Simulation summary

interface of AlPSb (Sb fraction 0.4375) with AlAs on a (001) GaAs substrate
functional: HSE06 + spin-orbit coupling
electron barrier from the first layer into the second: 0.129 eV
hole barrier from the first layer into the second: 0.609 eV
theoretical first layer's gap: 1.23 eV
theoretical second layer's gap: 1.97 eV

Cu1 Ir1 Ni2 in Cmmm, No. 65
functional: DFT (r2SCAN)
resistivity times mean free path along worst axis: 8.17 ×10⁻¹⁶ Ω m²
spin polarisation of current: 12 %

Sb2Se2Te in R-3m, at 2 GPa
functional: rVV10
volume: 29 Å³/atom
measured: Sb2Se2Te (R3m) at ambient pressure: volume 28.79 Å³/atom (diffraction)

Cl8 Li3 Mn1 Tl3 in R3̄m, No. 166
functional: r2SCAN+U+rVV10
electron mass (in the ab plane): 0.41 m_e
electron mass (along c): 0.51 m_e

K1 Rb3 Se6 U2 in C2/m, No. 12
functional: r2SCAN+rVV10
nearest neighbours (U–Se): 2.68 Å
nearest neighbours (K–Se): 3.21 Å
nearest neighbours (Rb–Se): 3.30 Å

O3-NaCrO2 in R-3m
functional: r2SCAN+U
bulk modulus: 137 GPa

P63/mmc RhTe(10-10) on P42/mnm CrO2(110)
functional: r2SCAN+rVV10
work of separation: 0.72 J/m²
shortest distance across: 1.92 Å
contact potential: -1.28 eV

SrCuSF in P4/nmm
functional: DFT (r2SCAN)
volume: 17 Å³/atom
measured: volume 16.94 Å³/atom (diffraction)

Hf3 O8 Zr1 in P1, No. 1
functional: DFT (r2SCAN)
electrons per atom (filled shells, Hf 5d): 1.6
band centre from the valence band top (filled shells, Hf 5d): -3.42 eV
electrons per atom (filled shells, Zr 4d): 1.7
band centre from the valence band top (filled shells, Zr 4d): -3.37 eV
electrons per atom (filled shells, O 2p): 4.9
band centre from the valence band top (filled shells, O 2p): -2.38 eV

RaAuF6 in P-1
functional: DFT (r2SCAN)
energy above hull: 0.0 meV/atom
cohesive energy: 3.56 eV/atom
density: 7.20 g/cm³
formation energy with spin-orbit coupling: -2.316 eV/atom

Al1 Mg2 Sn1 in I4/mmm, No. 139
functional: DFT (r2SCAN)
states at the Fermi level per eV per atom of its element (Al 3p): 0.37
states at the Fermi level per eV per atom of its element (Sn 5s): 0.077
states at the Fermi level per eV per atom of its element (Sn 5p): 0.36

Cu1 In1 Mg6 in I4/mmm, No. 139
functional: DFT (r2SCAN)
mean Bader charge (Mg): 0.61 e
mean Bader charge (Cu): -1.46 e
mean Bader charge (In): -2.23 e

Fe1 Np1 O6 Tl1 in P3̄1c, No. 163
functional: DFT (r2SCAN)
energy above hull: 54 meV/atom
cohesive energy: 5.08 eV/atom
density: 8.40 g/cm³
formation energy with spin-orbit coupling: -1.973 eV/atom

Co1 In8 Tm2 in P4/mmm, No. 123
functional: DFT (r2SCAN)
remark: 4f moments left out; the magnetic order is undecided
net moment: 0.0 μB/atom

Fe3Co2Ni3 in Immm
functional: DFT (r2SCAN)
reflectance (450 nm): 58 %
reflectance (550 nm): 62 %
reflectance (633 nm): 63 %
reflectance (650 nm): 63 %

Ru4 Sc1 Y3 in P4/mmm, No. 123
functional: DFT (r2SCAN)
mean interband ε2 from 800 to 2500 nm: 11

Remeika phase Sm₃Rh₄Sn₁₃
functional: DFT (r2SCAN)
energy of formation: -0.6 eV/atom

Hf1 N6 Zr5 in C2/m, No. 12
functional: DFT (r2SCAN)
states at the Fermi level: 0.31 per eV per atom

As1 Ba1 K1 O4 in Pnma, No. 62, (210) surface, O-terminated, with O beneath, from the bulk band edges
functional: hybrid DFT (HSE06)
surface ionization energy: 7.4 eV

Au1 Ir1 O4 in P2₁/c, No. 14
functional: r2SCAN+rVV10
largest atomic moment: 0.25 μB
magnetisation: 0.00 T
size of the spin polarisation at Fermi level: 0.00 %
lead of parallel spins over the best other order: -8 meV per magnetic atom

Al2 As1 Ga2 Sb3 in P3m1, No. 156, (112̄0)-plane biaxial strain: +2%
functional: hybrid DFT (HSE06)
energy relative to the unstrained cell: 8.412 meV/atom
mean in-plane stress, positive in tension: 2.381 GPa

Ge1 Li1 Zn1 in P6₃/mmc, No. 194
functional: OFR2
volume: 16 Å³/atom
measured: Ge1 Li1 Zn1 (P-6m2): volume 16.49 Å³/atom (diffraction)

Cs1 Cu1 S1 in Cmcm, No. 63
functional: DFT-PBEsol
remark: without LO-TO splitting
top optical phonon: 423 cm-1

Cs1 La1 O1 Te1 in R3m, No. 160
functional: DFT-PBEsol
bulk modulus: 39 GPa